C9H7BrO2 (P1)
functional: r2SCAN+rVV10
effective mass of holes at an angle of 20° to [1−10]: 6.9 m_0
effective mass of holes at an angle of 16° to [110]: 7.5 m_0
hole effective mass at 4° from the normal to the ab plane: 38 m_0

Al2 Ca1 Ge2 O8 (P-3, no. 147)
functional: r2SCAN
K/G: 2.38
longitudinal wave speed cL: 6.75 km/s
transverse acoustic velocity: 3.50 km/s
average speed of sound: 3.92 km/s
Debye characteristic temperature: 488 K
minimum lattice thermal conductivity: 1.3 W/(m·K)

Al1 Ni1 Ti2 (P4/mmm, no. 123)
functional: r2SCAN
interband imaginary permittivity ε″ at 3 eV: 18
interband imaginary permittivity ε″ at 5 eV: 8.4

Cr2 Hg1 S4 (Fd-3m, no. 227), on the r2SCAN structure
functional: HSE06
calculated bandgap: 1.02 eV
expt.: optical gap = 1.4 eV (optical absorption edge)

Ga3 Ge2 La3 Ni1 (P-62m, no. 189)
functional: r2SCAN
CIELAB lightness L*: 78
a* value: 4
b* value: -1
CIELAB chroma C*: 5

LiSr2NH2 (Pnma)
functional: r2SCAN
E_above_hull: 46 meV per atom
crystal binding energy relative to isolated atoms: 3.06 eV atom⁻¹
mass per unit volume: 3.27 g/cm³

As3 Fe4 (C2/m, no. 12)
functional: r2SCAN
magnetic moment per atom: 0.00 μ_B/atom

Hf3 N1 P1 (Cmcm, no. 63)
functional: optPBE-vdW
V/N: 15.6 Å3/atom